Simulation summary

Formula & Symmetry & System & Theory & Remark & Resistivity at 300 K [μΩ cm] & observed \\
\hline
purple plague (AuAl2) & Fm-3m & -1% biaxial strain in the (001) plane & r2SCAN & - & 5.9 & unstrained AuAl2 (Fm-3m): resistivity 8 μΩ cm \\
C15 YIr2 & - & - & PBEsol & - & 73.4 & - \\
MgPt2Zn & I4/mmm, no. 139 & - & PBEsol & - & 3.4 & - \\
SrAlSi & P-6m2, no. 187 & - & r2SCAN & - & 54.7 & - \\
Li2AlZn & Pmma & 2 + 2 superlattice & PBEsol & - & 7.3 & - \\
CrB-type calcium monosilicide & - & (001)-plane biaxial strain: +1.6%, cell clamped out of plane & PBEsol & - & 34.7 & unstrained CaSi (Cmcm): resistivity 282 μΩ cm (polycrystal, 273 K) \\
B2 YRh & - & - & r2SCAN & - & 6.2 & - \\
B2 PdCu & - & pressure: 20 GPa & PBEsol & - & 3.5 & PdCu (Pm-3m) at ambient pressure: resistivity 5.48 μΩ cm (polycrystal, 295 K, resistometry) \\
body-centered cubic vanadium & - & +1% biaxial strain parallel to (001) & PBEsol & doubtful & 24.9 & unstrained V (Im-3m): resistivity 19.9 μΩ cm (295 K, residual resistivity subtracted) \\
CsCo2As2 & I4/mmm, no. 139 & - & r2SCAN & - & 22.0 & - \\
Rh3In2S2 & R-3m & - & PBEsol & - & 60.4 & - \\
ZnLa & Pm-3m, no. 221 & fixed MgLa cell & r2SCAN & - & 104.9 & - \\
rock-salt TaC & Fm-3m & at 12 GPa & PBEsol & - & 12.6 & TaC (fcc, Fm-3m) at ambient pressure: resistivity 30 μΩ cm (pyrolytic deposit) \\
hafnium silicon telluride & P4/nmm, no. 129 & - & r2SCAN & - & 16.0 & - \\
indium & Cmce, no. 64 & - & r2SCAN & - & 17.8 & In (body-centred tetragonal, I4/mmm): resistivity 8.37 μΩ cm (293 K) \\
rock salt niobium carbide & - & - & PBEsol & doubtful: the k-mesh, or the interpolation on it, may be too coarse & 18.0 & resistivity 35 μΩ cm (298 K) \\
Ca2Cu2I & P-6m2 & - & PBEsol & - & 17.6 & - \\
TiHfCN & P4/mmm, no. 123 & - & PBEsol & - & 14.7 & - \\
titanium phosphide & P63/mmc, no. 194 & - & PBEsol & - & 29.3 & - \\
D022 niobium trialuminide & - & - & r2SCAN & doubtful & 21.8 & - \\
rock salt zirconium monoboride & - & - & PBEsol & - & 9.9 & resistivity 30 μΩ cm (fcc) \\
β-lithium aluminide & - & pressure: 15 GPa & PBEsol & - & 28.8 & LiAl (Fd-3m) at ambient pressure: resistivity 27 μΩ cm (295 K) \\
C15 TaV2 & Fd-3m, no. 227 & +1% biaxial strain parallel to (001) & PBEsol & - & 87.5 & - \\
nickel disilicide & Fm-3m, no. 225 & pressure: 10 GPa & PBEsol & - & 11.4 & NiSi2 (Fm-3m) at ambient pressure: resistivity 50 μΩ cm (295 K) \\